Computed values

- InMn$_2$Tl$_2$Se$_6$ (space group C2/m): r²SCAN+rVV10 hull distance 45 meV/atom, cohesive energy (E$_{coh}$) 3.40 eV/atom, density of states at the Fermi level 0.32 per eV per atom, γ$_{band}$ 8.4 mJ/(mol K²), density 6.60 g/cc, SOC-corrected formation energy -0.606 eV/atom
- Ni$_3$CaAs$_2$ (space group C2/m): r²SCAN hull distance 0.0 meV/atom, cohesive energy (E$_{coh}$) 4.27 eV/atom, density of states at the Fermi level 0.53 per eV per atom, γ$_{band}$ 7.44 mJ/(mol K²), density 6.82 g/cc
- Tl2CrNpSe4 (space group P2/m): r²SCAN+rVV10 hull distance 75 meV/atom, cohesive energy (E$_{coh}$) 3.99 eV/atom, density of states at the Fermi level 0.36 per eV per atom, γ$_{band}$ 6.72 mJ/(mol K²), density 7.92 g/cc, SOC-corrected formation energy -0.923 eV/atom
- Ni (space group Fm-3m): PBEsol+DMFT electronic specific heat coefficient 21.87 mJ/(mol K²) [measured: Sommerfeld coefficient 7 mJ/(mol K²) (low-temperature calorimetry)]
- Ru$_4$Mg$_4$Y$_5$ (space group I4/m): r²SCAN hull distance 45 meV/atom, cohesive energy (E$_{coh}$) 4.26 eV/atom, density of states at the Fermi level 0.40 per eV per atom, γ$_{band}$ 12.2 mJ/(mol K²), density 5.67 g/cc
- Ni$_2$CaAs$_2$ (space group I4/mmm): PBEsol+DMFT electronic specific heat coefficient 6.535 mJ/(mol K²) [measured: Sommerfeld coefficient 9.3 mJ/(mol K²) (from 2 to 10 K, from the heat capacity, on a single crystal)]
- FeMn$_2$O$_3$ (space group P2): self-consistent phonons (a learned potential corrected by r²SCAN+U, on DFT's structure as the potential relaxed it when warm) SCPH lattice vibrational entropy at T = 300 K (r2SCAN+U-corrected ML potential) 135.6 J/(mol K), lattice vibrational free energy F$_{ph}$(300 K) within SCPH (MLFF corrected to r2SCAN+U) 19.1 meV/atom, average atomic volume V$_{at}$ at 300 K within SCPH (MLFF corrected to r2SCAN+U) 10.88 Å³/atom, anharmonicity measure σ at 300 K from SCPH with an r2SCAN+U-corrected potential 0.31
- AlW (space group Fd-3m): r²SCAN hull distance 78 meV/atom, cohesive energy (E$_{coh}$) 5.85 eV/atom, density of states at the Fermi level 0.18 per eV per atom, γ$_{band}$ 0.84 mJ/(mol K²), density 11.64 g/cc, SOC-corrected formation energy -0.051 eV/atom
- ZrY$_3$P$_4$ (space group Cmmm): r²SCAN hull distance 12 meV/atom, cohesive energy (E$_{coh}$) 5.73 eV/atom, density of states at the Fermi level 0.21 per eV per atom, γ$_{band}$ 3.84 mJ/(mol K²), density 4.64 g/cc
- Hf2VPd4As4 (space group Pm): r²SCAN hull distance 37 meV/atom, cohesive energy (E$_{coh}$) 4.83 eV/atom, density of states at the Fermi level 0.28 per eV per atom, γ$_{band}$ 7.3 mJ/(mol K²), density 9.87 g/cc, SOC-corrected formation energy -0.711 eV/atom
- Y12Co6Cu (space group Im-3): PBEsol+DMFT at 600 K with a fixed double counting magnetic-ion character at the poorer band edge in DMFT, set to 0 if gapless or if a wide band determines the gap 0.00 %, electronic heat capacity coefficient by DMFT 44.8 mJ/(mol K²)
- stannite Cu2ZnSiTe4 (space group I-42m): r²SCAN+rVV10, harmonic, at constant volume harmonic heat capacity C$_V$ at 298 K (r2SCAN) 188.8 J/(mol K)
- CuNb$_5$ (space group P4/mmm): r²SCAN hull distance 50 meV/atom, cohesive energy (E$_{coh}$) 5.96 eV/atom, density of states at the Fermi level 1.01 per eV per atom, γ$_{band}$ 14.28 mJ/(mol K²), density 8.61 g/cc
- BaLa$_2$Te$_5$O$_{14}$ (space group C2/c): r²SCAN C$_V$ at 50 K 119 J/(mol K), C$_V$ at 100 K 242 J/(mol K), C$_V$ at 200 K 374 J/(mol K), C$_V$ at 298 K 440 J/(mol K), C$_V$ at 600 K 515 J/(mol K), C$_V$ at 1000 K 535 J/(mol K)
- GaTaTiC (space group P-3m1), cell parameters taken from HfTaGaC: PBEsol+DMFT electronic specific heat coefficient 4.064 mJ/(mol K²)
- Zn$_4$Tm$_8$Ba$_5$O$_{21}$ (space group I4/m): r²SCAN C$_V$ at 50 K 167 J/(mol K), C$_V$ at 100 K 399 J/(mol K), C$_V$ at 200 K 676 J/(mol K), C$_V$ at 298 K 798 J/(mol K), C$_V$ at 600 K 904 J/(mol K), C$_V$ at 1000 K 931 J/(mol K)
- NbScO$_4$ (space group Pnc2): r²SCAN C$_V$ at 50 K 10.2 J/(mol K), C$_V$ at 100 K 39.0 J/(mol K), C$_V$ at 200 K 86.4 J/(mol K), C$_V$ at 298 K 111.6 J/(mol K), C$_V$ at 600 K 138.0 J/(mol K), C$_V$ at 1000 K 145.2 J/(mol K)
- NiPtZn6 (space group Fmmm): r²SCAN hull distance 86 meV/atom, cohesive energy (E$_{coh}$) 2.63 eV/atom, density of states at the Fermi level 0.30 per eV per atom, γ$_{band}$ 5.76 mJ/(mol K²), density 9.98 g/cc, SOC-corrected formation energy -0.230 eV/atom
- Mg4VRh5 (space group P4/mmm): r²SCAN hull distance 43 meV/atom, cohesive energy (E$_{coh}$) 4.37 eV/atom, density of states at the Fermi level 0.52 per eV per atom, γ$_{band}$ 12.3 mJ/(mol K²), density 7.60 g/cc
- amorphous arsenic-tellurium-selenium (29 at.% As, 18 at.% Te and 53 at.% Se): r²SCAN+rVV10 (remark: a learned potential made the glass) vibrational entropy S$_{vib}$ at 300 K 5.33 k_B per atom, zero-point vibrational energy (ZPVE) 23.8 meV/atom
- PbCaSSe (space group R3m): GGA-PBEsol lowest zone-center optical phonon frequency (negative if imaginary) 69.30 cm-1, mean coefficient of linear thermal expansion at T = 300 K 15.67 ppm/K, CTE perpendicular to c at 300 K 16.93 ppm/K, linear expansion coefficient α$_{∥c}$ at 300 K 13.14 ppm/K, Grüneisen parameter at 300 K 1.700, C$_p$ at 300 K 98.12 J/(mol K)
- SnSc$_3$N$_2$ (space group P6$_3$/mmc): r²SCAN hull distance 6 meV/atom, cohesive energy (E$_{coh}$) 5.83 eV/atom, density of states at the Fermi level 0.21 per eV per atom, γ$_{band}$ 3.00 mJ/(mol K²), density 5.20 g/cc, SOC-corrected formation energy -1.679 eV/atom
- Bi$_8$Te$_3$ (space group R-3m): r²SCAN+rVV10 cohesive energy (E$_{coh}$) 2.66 eV/atom, density of states at the Fermi level 0.06 per eV per atom, γ$_{band}$ 1.4 mJ/(mol K²), density 8.85 g/cc, SOC-corrected formation energy -0.096 eV/atom
- ZnRh$_4$Sr$_2$Sb$_3$ (space group P-4m2): r²SCAN hull distance 2 meV/atom, cohesive energy (E$_{coh}$) 4.19 eV/atom, density of states at the Fermi level 0.66 per eV per atom, γ$_{band}$ 15.5 mJ/(mol K²), density 7.99 g/cc, SOC-corrected formation energy -0.743 eV/atom
- thomsenolite (NaCaAlF$_6$·H$_2$O): r²SCAN C$_V$ at 50 K 30 J/(mol K), C$_V$ at 100 K 94 J/(mol K), C$_V$ at 200 K 179 J/(mol K), C$_V$ at 298 K 218 J/(mol K), C$_V$ at 600 K 260 J/(mol K), C$_V$ at 1000 K 276 J/(mol K)
- Mn$_3$NaRb$_4$Br$_{12}$ (space group Im-3m): r²SCAN+U+rVV10 hull distance 27 meV/atom, density of states at the Fermi level 0.25 per eV per atom, γ$_{band}$ 11.6 mJ/(mol K²), density 4.05 g/cc
- ThNiSi3 (space group Cmmm): r²SCAN hull distance 36 meV/atom, cohesive energy (E$_{coh}$) 5.57 eV/atom, density of states at the Fermi level 0.29 per eV per atom, γ$_{band}$ 3.40 mJ/(mol K²), density 7.17 g/cc, SOC-corrected formation energy -0.656 eV/atom
- ZrCaO$_3$ (space group Cmcm): r²SCAN vib. entropy (50 K) 4.5 J/(mol K), vib. entropy (100 K) 20.5 J/(mol K), vib. entropy (200 K) 61.0 J/(mol K), vib. entropy (298 K) 96.5 J/(mol K), vib. entropy (600 K) 173.0 J/(mol K), vib. entropy (1000 K) 234.5 J/(mol K) [measured: ZrCaO3 (perovskite, Pnma): standard entropy 100.08 J/(mol K) (298.15 K)]
- RuCrV$_2$N$_4$ (space group P3m1): PBEsol+DMFT electronic specific heat coefficient 16.848 mJ/(mol K²)
- NbCoB2 (space group Pnma): PBEsol+DMFT at 600 K with a fixed double counting magnetic-ion character at the poorer band edge in DMFT, set to 0 if gapless or if a wide band determines the gap 0.00 %, electronic heat capacity coefficient by DMFT 9.32 mJ/(mol K²)
- TiMnRh6 (space group P4/mmm): r²SCAN hull distance 4 meV/atom, cohesive energy (E$_{coh}$) 5.52 eV/atom, density of states at the Fermi level 0.86 per eV per atom, γ$_{band}$ 16.16 mJ/(mol K²), density 10.78 g/cc
- Co$_4$Ir$_3$ (space group R3m), uniaxial strain ∥ [1-100]: -2%: PBEsol+DMFT electronic specific heat coefficient 70.07 mJ/(mol K²)